[DFT-PBEsol] pyrite-type lead(IV) oxide (remark: without LO-TO splitting): top zone-centre optical mode = 536 cm-1 [measured: PbO2 (P42/mnm): highest zone-centre phonon 653 cm⁻¹ (Raman)]
[DFT-r2SCAN] Ba2ScRuO6 [#225] (remark: without LO-TO splitting): top zone-centre optical mode = 757 cm-1
[PET-OMat-S (machine-learned potential)] Co6BGa2 [#189] (remark: without LO-TO splitting): top zone-centre optical mode = 605 cm-1
[EAM (force field)] W4Ag [#139] (remark: doubtful: it relaxed to a cell whose proportions differ from the given one's by over 8%; without LO-TO splitting): top zone-centre optical mode = 199 cm-1
[MACE-MPA-0 (machine-learned potential)] TaFeIrZn [#216] (remark: without LO-TO splitting): top zone-centre optical mode = 210 cm-1
[HISS] TiNbVBi [#139], +1% (100) biaxial strain (remark: without LO-TO splitting): top zone-centre optical mode = 260 cm-1
[DFT-r2SCAN] Ba(IO3)2·H2O [C2/c] (remark: has imaginary modes; without LO-TO splitting): top zone-centre optical mode = 3583 cm-1
[DFT-PBEsol] USn [#123] (remark: without LO-TO splitting): top zone-centre optical mode = 156 cm-1
[rVV10] SrPbCu2O2S2 [#156] (remark: without LO-TO splitting): top zone-centre optical mode = 471 cm-1
[PET-OMAD-S+D3(BJ) (machine-learned potential)] CsMgAgS2 [#67], -1.5% (010) biaxial strain (remark: without LO-TO splitting): top zone-centre optical mode = 411 cm-1
[r2SCAN+rVV10] Cs2CaEuBi2 [#115] (remark: without LO-TO splitting): top zone-centre optical mode = 160 cm-1
[r2SCAN+U] double perovskite Sr2ErMoO6 (remark: without LO-TO splitting): top zone-centre optical mode = 790 cm-1
[DFT-PBEsol] Pb2ZnO3 [#164] (remark: without LO-TO splitting): top zone-centre optical mode = 404 cm-1
[PET-OMat-S (machine-learned potential)] Sc2MnCuC [#123] (remark: not the ground state; without LO-TO splitting): top zone-centre optical mode = 760 cm-1
[DFT-PBEsol] MgPtCuIn [F-43m] (remark: without LO-TO splitting): top zone-centre optical mode = 258 cm-1
[DFT-r2SCAN] pyrochlore calcium pyroantimonate (remark: without LO-TO splitting): top zone-centre optical mode = 810 cm-1
[DFT-r2SCAN] MgCdZn2S4 [#111], +1% (001) biaxial strain (remark: without LO-TO splitting): top zone-centre optical mode = 351 cm-1
[SOGGA] TiZn2Si [#123], +1% (001) biaxial strain (remark: without LO-TO splitting): top zone-centre optical mode = 336 cm-1
[PET-OMat-S (machine-learned potential)] HfNbMnFe [#216] (remark: without LO-TO splitting): top zone-centre optical mode = 241 cm-1
[DFT-r2SCAN] K3SbO3 [#198] (remark: without LO-TO splitting): top zone-centre optical mode = 674 cm-1
[DFT-r2SCAN] Zr3Cu4Si4 [#71] (remark: without LO-TO splitting): top zone-centre optical mode = 394 cm-1
[DFT-r2SCAN] Fe4Al [#87] (remark: has imaginary modes; without LO-TO splitting): top zone-centre optical mode = 357 cm-1
[DFT-HSE06] CaNiO3 [#221] (remark: doubtful; without LO-TO splitting): top zone-centre optical mode = 572 cm-1
[DFT-r2SCAN] In2Al2As3Sb [#160], uniaxially strained by +3% along [1-100], zero transverse strain (remark: without LO-TO splitting): top zone-centre optical mode = 353 cm-1